We ran HSE06+D3 on MgCu2 (space group Fd-3m) and found that its enthalpy of formation is -0.11 eV per atom. In the lab, MgCu2 (Fd-3m) shows a formation enthalpy of -34.79 kJ/mol (powder, solution calorimetry in liquid aluminium).